First-principles data

crystal, space group, system, theory, remark, result, experimental value
Pd2Ag, C2/m, -, r2SCAN, "metallic, and in good metals electrons carry most of the heat", K/G 3.39; vl 4.32 km/s; transverse acoustic velocity 1.99 km/s; average sound velocity 2.24 km/s; Debye temperature θD 266 K; lower limit of lattice thermal conductivity 0.74 W/(m K), -
Au3ScO6, R-3m, -, HSE06, -, volume 17.9 Å^3/atom, -
orthorhombic Ba4Ir3O10, "Cmce, No. 64", "v_Ir⁰, Wyckoff 4a, (x, y, z) = (0, 0, 0), Ir-rich chemical potentials", r2SCAN, -, energy of formation with atoms fixed at their unrelaxed positions 3.22 eV; total magnetic moment change ΔM 5 Bohr magnetons, -
triclinic Li2CaMgAl2N4, "P-1, No. 2", -, DD-r2SCANH, -, calculated E_gap 5.24 eV, -
orthorhombic RbLuZnSe3, "Cmcm, No. 63", -, r2SCAN+rVV10, -, mean net atomic charge of Rb from Bader analysis 0.82 e; mean net atomic charge of Lu from Bader analysis 1.92 e; mean net atomic charge of Zn from Bader analysis 0.72 e; mean net atomic charge of Se from Bader analysis -1.16 e, -
hexagonal Hf2S, "P63/mmc, No. 194", -, r2SCAN, -, Im ε_inter at ħω = 3 eV 11; Im ε_inter at ħω = 5 eV 9.6, -
orthorhombic MoO3, "Pna21, No. 33", -, r2SCAN, signs depend on the cell's orientation, r33^ion 31.2 pm/V; r13^ion 2.49 pm/V; r23^ion -1.95 pm/V; r42^ion 0.00 pm/V; r51^ion -0.09 pm/V, -
tetragonal Zn3MnS4, "P-4m2, No. 115", -, HSE06, -, calculated smallest direct gap 3.48 eV, -
orthorhombic Cd2SnO4, -, -, LDA, -, volume 12.4 Å^3/atom, volume 12.51 Å³/atom (diffraction)
monoclinic HfZr4N(310) slab, "C2/c, No. 15", -, r2SCAN, -, E_surf 2.03 J/m2, -
monoclinic Mg2NiO3, "C2/m, No. 12", -, Boltzmann equation in r2SCAN+U, without scattering by spins, "ratio of κph along the most conductive direction to that along the least conductive (300 K, Boltzmann equation, r²SCAN+U) 1.20; κ_lat along the lowest-conductivity axis (T = 300 K, BTE, r²SCAN+U) 22.61 W/(m K); r2SCAN+U direction-averaged lattice thermal conductivity κL at room temperature 24.24 W/(m K)", -
Ge5Te4Se, I4/mmm, "(107) surface, ending in Ge over Ge, Te, Ge, Se and Te and, on the other side, ending in Ge over Ge, Te, Te and Te", r2SCAN+rVV10, -, average surface energy 0.45 J/m2; mean surface stress (fxx + fyy)/2 (tension positive) 0.2 N/m, -
titanite-type CaAlSiO4F, -, -, GW (G₀W₀@r2SCAN), -, calculated smallest direct gap 8.85 eV; Z_VBM 0.81; QP renormalization factor Z_CBM 0.87, -
Ba2SnO4 (001) (I4/mmm) covered by Cu2ZnGeTe4 (001) (I-4), -, -, r2SCAN+rVV10, -, work of separation W_sep 0.93 J/m2; d_min (film–substrate) 1.86 angstrom; dipole-induced potential shift at the interface 2.91 eV, -
rhombohedral Li4Sn3O8, "R-3m, No. 166", -, r2SCAN, -, formation energy from the elements -1.97 eV atom⁻¹, -
tetragonal Ta3WMo2, "P4/mmm, No. 123", -, HSE06, -, "near-Fermi-level density of states (DOS, window half-width ≈ 0.2 eV) 0.607 states/eV per atom", -
D019 Ti3In, "P63/mmc, No. 194", "Al_Ti, 1 out of 18", PBEsol, -, substitutional energy -0.17 eV, -
orthorhombic BaAgZn2, "Pmmn, No. 59", -, r2SCAN, -, electric field gradient Vzz at Zn 5.73 ×10²¹ V/m²; Zn quadrupolar asymmetry parameter ηQ 0.45; abs(CQ) for Zn 16.9 MHz; highest-frequency Zn NQR line 4.88 MHz, -
CaMn2Sb2, P-3m1, -, r2SCAN+rVV10, -, abs(CQ) for Mn 9.02 MHz; highest-frequency Mn NQR line 2.71 MHz; electric field gradient Vzz at Sb -0.61 ×10²¹ V/m²; Sb quadrupolar asymmetry parameter ηQ 0.00; abs(CQ) for Sb 8.07 MHz; highest-frequency Sb NQR line 2.42 MHz, -
K2CaMgSb2, P-4m2, -, r2SCAN+rVV10, -, energy above the convex hull 12 meV atom⁻¹; crystal binding energy relative to isolated atoms 2.76 eV atom⁻¹; ρ 3.09 g cm⁻³; ΔHf (incl. SOC) -0.852 eV atom⁻¹, -
monoclinic MgGe(PO4)2, "C2/m, No. 12", at a temperature of 600 K, r2SCAN, -, cutoff frequency for 50% of the phonon heat transport in 100 nm grains 128 cm^-1; cutoff frequency for 90% of the phonon heat transport in 100 nm grains 360 cm^-1, -
monoclinic Sr2Sb2O2S3, "C2/m, No. 12", -, r2SCAN, -, VB1–VB2 splitting 1.65 eV, -
CePd3In2, Pnma, -, r2SCAN, -, Im ε_inter at ħω = 3 eV 14; Im ε_inter at ħω = 5 eV 7.3, -
orthorhombic YbAgGa2, "Pnma, No. 62", -, r2SCAN, -, worst-axis resistivity scaling figure of merit ρ0 × λ 37.5 ×10⁻¹⁶ Ω m², -